Compound, Symmetry, Case, Method, Calculated energy band gap [eV], observed
wurtzite MgO, P63mc, -, HSE06, 5.15, "MgO (rock salt, Fm-3m): band gap 7.83 eV"
Al1 Bi15 Gd16 O48, "R3, no. 146", -, r²SCAN, 3.03, -
RbSrCl3, Pnma, -, HSE06, 6.79, -
Y2(CO3)2(C2O4)·2H2O, Cmcm, -, HSE06, 5.41, -
ordered Zr2Al0.75In0.25, "Imm2, no. 44", -, PBEsol, 0.00, -
Fe1 Mn1 O24 P6 Sb2 Sn1, "R3, no. 146", -, r2SCAN+U, 0.22, -
Ag1 F6 Ge1 Tl1, "F-43m, no. 216", using the NaTlGeF6 cell parameters, HSE06@PBE, 4.91, -
NaRb2TlCl6, R-3, -, DD-PBE0, 4.83, -
C13H4O2S5, P-1, -, r2SCAN+rVV10, 0.75, -
Hf6 Pt7 S28 Sn1, "R-3, no. 148", -, G0W0 with spin-orbit coupling, 1.97, -
As2 Ge1 K1 Rb1, "Ima2, no. 46", -, HSE06, 1.60, -
CaBi4O9, P2/c, -, GW (G₀W₀@r2SCAN), 2.37, -